Compound	Space group	Case	Theory	Remark	Highest phonon wavenumber at q = 0 (without LO–TO splitting) [cm^-1]	lab value
Ni<sub>2</sub>CuAl<sub>4</sub>	C2/m, monoclinic	-	PET-OMat-S (machine-learned potential)	without LO-TO splitting	366	-
Y<sub>3</sub>RuZn<sub>3</sub>Ge<sub>2</sub>	P-62m, hexagonal	-	DFT-PBEsol	without LO-TO splitting	218	-
sodium hexachlorotitanate(III)	P2<sub>1</sub>/c, monoclinic	-	r2SCAN+U	without LO-TO splitting	318	-
HfTaNbC<sub>2</sub>	Imm2, orthorhombic	-	MACE-MPA-0 (machine-learned potential)	without LO-TO splitting	640	-
ordered Ba<sub>0.5</sub>Sr<sub>0.5</sub>Au<sub>2</sub>AgZn<sub>2</sub>	C2/m, monoclinic	-	PET-OMAD-S (machine-learned potential)	without LO-TO splitting	188	-
AgInZrS<sub>4</sub>	Imma, orthorhombic	-	DFT-r2SCAN	without LO-TO splitting	355	-
RbScTe<sub>2</sub>	P6<sub>3</sub>/mmc, hexagonal	biaxial ε<sub>∥</sub> = +1.6%, (0001) plane	DFT-PBEsol	without LO-TO splitting	233	-
C20H28F2O4	P21/c	-	r2SCAN+D3(BJ)	without LO-TO splitting	3207	-
MgGaAlO<sub>4</sub>	Imma, orthorhombic	at the lattice parameters of MgInAlO<sub>4</sub>	DFT-HSE06	without LO-TO splitting	650	-
Ti2InC	P63/mmc	-	optB88-vdW	without LO-TO splitting	622	-
chalcopyrite cadmium silicon arsenide	-	-	DFT-r2SCAN	without LO-TO splitting	386	-
FeNi<sub>2</sub>	Pnma, orthorhombic	-	MACE-MPA-0 (machine-learned potential)	without LO-TO splitting	258	-
Sn<sub>3</sub>Pb<sub>5</sub>O<sub>12</sub>	P1, triclinic	biaxial ε<sub>∥</sub> = -0.5%, (001) plane	DFT-r2SCAN	without LO-TO splitting	628	-
Ga<sub>4</sub>BiAs<sub>3</sub>	Amm2, orthorhombic	-	r2SCAN+rVV10	without LO-TO splitting	260	-
tin sesquioxide	R-3, rhombohedral	biaxial ε<sub>∥</sub> = +1.2%, (0001) plane	rVV10	without LO-TO splitting	575	-
2H-lead iodide	P-3m1, trigonal	-	r2SCAN+rVV10	without LO-TO splitting	114	PbI2 (P-3m1): highest zone-centre phonon = 93.97 cm⁻¹ (film, Raman spectroscopy)
Mg3CdS4	P-43m	-	DFT-PBEsol	without LO-TO splitting	340	-
Bi(TeO3)F	Pca21	-	DFT-r2SCAN	without LO-TO splitting	741	-
ZrMoZn4	F-43m	+1% biaxial strain in the (111) plane, other dimensions held	DFT-r2SCAN	without LO-TO splitting	311	-
La<sub>2</sub>SbO<sub>2</sub>	I4/mmm, tetragonal	-	DFT-PBEsol	without LO-TO splitting	443	-
gamma-TaNO	-	biaxial ε<sub>∥</sub> = -2.4%, (001) plane	DFT-PBEsol	without LO-TO splitting	1003	unstrained TaNO (P21/c): highest zone-centre phonon = 835 cm⁻¹ (powder, Raman at ambient conditions)
rubidium copper trichloride	C2/c, monoclinic	-	r2SCAN+rVV10	without LO-TO splitting	302	-
zincblende cadmium sulfide	-	-	DFT-PBEsol	without LO-TO splitting	233	CdS (F-43m): highest zone-centre phonon = 246 cm⁻¹ (film, 4.1 nm, 100 K, in situ resonant Raman)
ScNi<sub>4</sub>Cu	F-43m, cubic	pressure: 2 GPa	MACE-MPA-0 (machine-learned potential)	without LO-TO splitting	348	-